Calculated properties

formula; symmetry; system; theory; remark; result; experiment
trigonal BeZnSeTe; P3m1; -1.5% biaxial strain parallel to (0001), zero out-of-plane strain; PBEsol; -; "mean distance to the closest neighbouring atom 2.309 angstrom; min. Be–1NN distance 2.208 angstrom; maximum first-shell bond length around beryllium 2.403 angstrom"; -
orthorhombic tantalum niobium cobalt germanide Ta2NbCo3Ge3; Ima2; -; PBE; -; largest atomic spin magnetic moment 0.500 Bohr magnetons; -
tetragonal intermetallic W7Ta; P-4m2; -; EAM (force field); -; lowest optical phonon frequency at Γ (imaginary shown as negative) 102.8 cm⁻¹; -
cubic SiNH; P2_13; -; PBE; -; atomic volume 9 Å^3/atom; -
trigonal lithium beryllium rhodium fluoride Li3Be2Rh2F13; P3; -; the learned potential PET-MAD, at its own relaxed structure and not DFT's; -; "volume after relaxation with a machine learning potential 11.87 Å^3/atom; ML-potential energy of formation for structures optimised with the same potential -2.674 eV atom⁻¹; ΔE_MLIP vs. competing phases (all phases MLIP-relaxed) 71 meV atom⁻¹"; -
orthorhombic intermetallic Ba2IrGa; Pmmn; (001) facet; r2SCAN; -; E_surf 0.3 J m-2; -
monoclinic scandium zirconium titanium nitride ScZrTi2N5; Cm; -; PBEsol; -; formation enthalpy -1.7 eV atom⁻¹; -
tetragonal sodium technetium arsenide NaTcAs; P4/nmm; -; r²SCAN+rVV10; -; formation enthalpy -0.3 eV atom⁻¹; -
zinc-blende ZnSe; F-43m; -; PBEsol; -; "lattice constant a 5.630 angstrom; crystal density 5.373 g/cm3; mean distance to the closest neighbouring atom 2.438 angstrom"; a = 5.65 Å (zinc blende), density 5.266 g/cm³
rhombohedral Na2Sr(CO3)2; R-3; -; HSE06; -; calculated band-gap energy 6.1 eV; -
trigonal ruthenium phosphide Ru3P2; P-3m1; -; r2SCAN; -; formation enthalpy -0.6 eV atom⁻¹; -
cubic intermetallic Rh2CoIn; Fm-3m; -; r2SCAN; -; atomic volume 15 Å^3/atom; -
orthorhombic barium magnesium fluoride; Cmc2_1; -; HSE06; -; calculated minimum direct band gap 9.44 eV; optical gap 9.5 eV (absorption onset from transmission and excitation spectra)
TlCo4S4; Cmmm; -; r2SCAN; -; "crystal density 5.26 g/cm3; crystal binding energy relative to isolated atoms 4.01 eV atom⁻¹; density of states at the Fermi level 0.468 per eV per atom"; -
orthorhombic titanium cobalt arsenide TiCoAs; Pnma; -; r2SCAN; -; "crystal density 7.57 g/cm3; crystal binding energy relative to isolated atoms 4.86 eV atom⁻¹; density of states at the Fermi level 0.19 per eV per atom"; -
B2 SrCd; -; shear strain of +2.25% between the [001] and [110] directions; r2SCAN; doubtful: the differences between the cells may be largely numerical noise or rounding; "ħω_p (directional average) 5.144 eV; direction-averaged ρλ 14.10 10⁻¹⁶ Ω m²"; -
monoclinic sodium scandium bromide Na3ScBr6; C2; -; DD-r²SCANH with spin-orbit coupling; -; calculated band-gap energy 6.2 eV; -
LiClO4·3H2O; P63mc; -; r²SCAN+rVV10; -; "crystal density 2.05 g/cm3; decomposition energy (negative if stable) 10 meV atom⁻¹; crystal binding energy relative to isolated atoms 3.40 eV atom⁻¹"; density 1.89 g/cm³
MnVTe2; P-3m1; transition: Néel; PBE force theorem; -; Curie–Weiss temperature from the magnetic force theorem -471 K; -
rhombohedral intermetallic Li2Nb8Rh7Pt2; R-3m; -; r²SCAN+rVV10; -; atomic volume 16 Å^3/atom; -
dolomite-type BaSn(BO3)2; -; -; r2SCAN; -; "crystal density 4.80 g/cm3; decomposition energy (negative if stable) -22 meV atom⁻¹; crystal binding energy relative to isolated atoms 6.08 eV atom⁻¹"; -
cubic potassium copper bromide KCuBr2; Pa-3; non-spin-polarized; r2SCAN; -; "crystal density 3.30 g/cm3; crystal binding energy relative to isolated atoms 2.98 eV atom⁻¹"; -
LiHoCu2Cl6; Pmn21; -; HSE06; 4f levels left out; calculated minimum direct band gap 4.54 eV; -
4H polytype of SiC containing 10^19.5 Be dopant atoms/cm³ after growth at 2200 °C in a 10^−1 bar hydrogen ambient with anion share 1; -; -; VASP (PBEsol with hybrid band edges); hydrogen from H2 or its compound with the anion, whichever gives it the lower chemical potential; "log10 of the compensating charge density in cm⁻³ 18.14; supersaturation expressed as a chemical potential difference 0.148 eV"; -